First-principles data

## AlAg (P-3m1)
LDA results
lowest optical phonon frequency at Γ (imaginary shown as negative): 58.98 cm⁻¹

## Pd3Rb2Te4 (Fddd)
PET-MAD-S 1.6 (machine-learned potential) results
lowest optical phonon frequency at Γ (imaginary shown as negative): 16.08 cm⁻¹

## TiHfSi (R3m)
PET-OMat-S (machine-learned potential) results
lowest optical phonon frequency at Γ (imaginary shown as negative): 180.5 cm⁻¹

## Ag2SrSi2 (I4/mmm), (001)-plane biaxial strain: +1%
PBEsol results
lowest optical phonon frequency at Γ (imaginary shown as negative): 84.74 cm⁻¹

## InAg (P-3m1)
PET-OMAD-S (machine-learned potential) results
lowest optical phonon frequency at Γ (imaginary shown as negative): 33.62 cm⁻¹

## ordered CdSe0.5Te0.5 (P3m1)
PBEsol results
lowest optical phonon frequency at Γ (imaginary shown as negative): 31.17 cm⁻¹

## Ti2LaKO6 (Pmm2)
PBE results
lowest optical phonon frequency at Γ (imaginary shown as negative): 70.71 cm⁻¹
mean clamped-ion dielectric constant: 6.055
zero-frequency electronic refractive index (directional average): 2.461

## 3R-GaCuO2
PBEsol results
lowest optical phonon frequency at Γ (imaginary shown as negative): 130.6 cm⁻¹
orientation-averaged phonon thermal conductivity at 300 K: 28.48 W m-1 K-1
orientation-averaged phonon thermal conductivity at 300 K for isotopically pure material: 29.08 W m-1 K-1

## Zn2PBr, isolated sheet
PET-OMAD-S (machine-learned potential) results
lowest optical phonon frequency at Γ (imaginary shown as negative): 47.36 cm⁻¹

## antifluorite SnMg2 (Fm-3m), (001)-plane biaxial strain: +3%
r2SCAN results
lowest optical phonon frequency at Γ (imaginary shown as negative): 177.8 cm⁻¹

## half-Heusler NiHfSi, P = 8 GPa
PBE results
lowest optical phonon frequency at Γ (imaginary shown as negative): 254.5 cm⁻¹

## ordered Sc0.5In0.5N (P-4m2)
PET-MAD-S 1.6 (machine-learned potential) results
lowest optical phonon frequency at Γ (imaginary shown as negative): 166.5 cm⁻¹
orientation-averaged phonon thermal conductivity at 300 K: 62.85 W m-1 K-1
in-plane (⊥ c) lattice thermal conductivity at 300 K: 71.55 W m-1 K-1
c-axis κ_lat at 300 K: 45.47 W m-1 K-1
orientation-averaged phonon thermal conductivity at 300 K for isotopically pure material: 63.19 W m-1 K-1

## Bi2Ba3O6 (I4/mmm)
MACE-MPA-0 (machine-learned potential) results
lowest optical phonon frequency at Γ (imaginary shown as negative): 34.05 cm⁻¹

## InSe, isolated sheet
PBE results
lowest optical phonon frequency at Γ (imaginary shown as negative): 36.03 cm⁻¹

## ferroelectric CsH2PO4
PBEsol results
lowest optical phonon frequency at Γ (imaginary shown as negative): 36.72 cm⁻¹
mean clamped-ion dielectric constant: 2.450
zero-frequency electronic refractive index (directional average): 1.565
observed: CsH2PO4 (P21/m): refractive index = 1.508 (at 589 nm, least principal value, optical microscopy)

## NbHfCN (P3m1)
r2SCAN results
lowest optical phonon frequency at Γ (imaginary shown as negative): 164.0 cm⁻¹
phonon-limited basal-plane resistivity at 300 K: 32.66 uOhm cm
ρph(300 K) along c: 18.23 uOhm cm
λ: 0.290
average distance an electron travels between collisions at 300 K: 15.05 nm

## AgIrW2 (Pmm2)
PBEsol results
lowest optical phonon frequency at Γ (imaginary shown as negative): 87.25 cm⁻¹
λ: 0.630
average distance an electron travels between collisions at 300 K: 4.471 nm

## CuIr (P4/mmm)
PBE results
lowest optical phonon frequency at Γ (imaginary shown as negative): 158.9 cm⁻¹

## Os (P63/mmc)
PBE+rVV10L results
lowest optical phonon frequency at Γ (imaginary shown as negative): 163.2 cm⁻¹

## ordered Cd0.25Zn0.75S (P3m1)
LDA results
lowest optical phonon frequency at Γ (imaginary shown as negative): 40.85 cm⁻¹

## HfLa2BaO6 (P4/mmm)
PBEsol results
lowest optical phonon frequency at Γ (imaginary shown as negative): -298.5 cm⁻¹

## AlB2-type YB2
PBEsol results
lowest optical phonon frequency at Γ (imaginary shown as negative): 356.4 cm⁻¹
phonon-limited basal-plane resistivity at 300 K: 12.16 uOhm cm
ρph(300 K) along c: 14.89 uOhm cm
λ: 0.380
average distance an electron travels between collisions at 300 K: 10.04 nm
observed: resistivity = 39 μΩ cm (single crystal, in the basal plane, 293 K), resistivity = 39 μΩ cm (300 K)

## Ni2Ta (I4/mmm)
EAM (force field) results
remark: doubtful: it relaxed to a cell whose proportions differ from the given one's by over 8%
lowest optical phonon frequency at Γ (imaginary shown as negative): 172.3 cm⁻¹

## AlY6N7 (C2/m)
SevenNet-l3i5 (machine-learned potential) results
lowest optical phonon frequency at Γ (imaginary shown as negative): -310.5 cm⁻¹